Computed values

Calculations on Bi2Se2S (Immm) with HSE yield a computed energy gap of 0.80 eV.

With r2SCAN+U+rVV10, we obtain for Cl6 Cr1 Cs1 Zn1 (P312) a hole eff. mass (ab plane) of 14 mₑ.

Calculations on C7H12CuN5S3 (P21/m) with r2SCAN+rVV10 yield a DOS effective mass md* of the conduction band of 3.6 mₑ, an effective density of states at the conduction band edge at 300 K of 1.7e+20 cm⁻³, a CB1–CB2 separation of 0.00 eV, a mh of 16 mₑ, a hole density-of-states effective mass of 13 mₑ and a valence-band effective DOS at 300 K of 1.1e+21 cm⁻³.

Calculations on trigonal SnSe2(0001) covered by orthorhombic SiS2(110) with r2SCAN+rVV10 with HSE06 band edges yield a valence band discontinuity ΔEv (positive if higher in the film) of -0.47 eV and a conduction band discontinuity ΔEc (positive if higher in the film) of 2.14 eV.

With r2SCAN+rVV10, we obtain for Cl6 Cu1 K1 Sb1 (P1) a V/N of 26.6 Å3/atom.

With r²SCAN, we obtain for O6 Sc1 Ta1 Ti1 (P42nm) a centre wavenumber of the strongest Raman band of 437 1/cm, a percentage contribution of the strongest mode to the total integrated Raman intensity of 24, a scattering efficiency of the most intense Raman band of 340 ×10⁻⁹ per cm per sr, a total Raman scattering efficiency of 1400 ×10⁻⁹ per cm per sr and a mean optical dielectric constant of 5.51.

With r²SCAN, we obtain for Ba2 O6 Ru1 Sr1 (I4/m) (for T = 300 K) a κL of 1.2 W/(m·K), an isotopically pure κph of 1.2 W/(m·K), a lattice thermal conductivity κL for 100 nm grains of 1.1 W/(m·K), a phonon thermal diffusivity of 0.54 mm²/s, a CV/V of 2.25 MJ/(m³ K) and a heat-capacity-weighted anharmonic linewidth-to-frequency ratio in percent of 6.0.

Measurements on C10H12N2O4 (P-1) find a volume of 9.23 Å³/atom (294 K, diffraction). Calculations on C10H12N2O4 (P-1) with r2SCAN+D3(BJ)-ATM yield a V/N of 8.7 Å3/atom.

Calculations on P42/mnm MoO2(101) on P-6m2 WC(11-20) with r2SCAN+rVV10 yield an interfacial work of separation of 3.87 J m⁻² and a smallest cross-interface atomic separation of 1.94 angstrom.

Calculations on Al1 Ba1 Cu1 (P4/nmm) with r2SCAN+rVV10 yield an absolute value of the nuclear quadrupole coupling constant of copper of 9.52 MHz, a highest ν_NQR(Cu) of 4.76 MHz, a main component Vzz of the EFG tensor at Al of -0.69 ×10²¹ V/m², a η of the EFG at Al of 0.00, an absolute value of the nuclear quadrupole coupling constant of aluminum of 2.46 MHz and a highest ν_NQR(Al) of 0.738 MHz.

Calculations on Hf1 Lu2 S5 (C2/m) with r2SCAN+rVV10 yield a V/N of 23.8 Å3/atom.

With r²SCAN, we obtain for Au1 Cu1 Ga2 O4 (P-6m2) a stiffness matrix element C11 of 265 GPa, a stiffness matrix element C12 of 100 GPa, a stiffness matrix element C13 of 109 GPa, a stiffness matrix element C33 of 487 GPa and a stiffness matrix element C44 of 30.0 GPa.

Calculations on C on Sb's site in ZnAlSbTe (R3m) with DD-RSH-CAM yield a charge-state transition level (0/−) referenced to the VBM of 0.05 eV and a charge-state transition level (0/−) under the CBM of 2.23 eV.

Calculations on Ca1 Co1 O8 P2 Sr1 (P-1) (for T = 300 K) with r2SCAN+U yield a phonon frequency below which 50% of the heat is carried of 52 1/cm and a phonon frequency below which 90% of the heat is carried of 170 1/cm.

Calculations on BaMnF4 (Cmc21) with revPBE (remark: in its own antiferromagnetic order) yield a net magnetization of 0.00 Bohr magnetons per atom.

Calculations on the (1 0 0) facet of Al1 F4 H4 N1 (P42/mbc) (F termination above H, from the bulk band edges) with HSE yield an E_vac − E_VBM of 10.46 eV.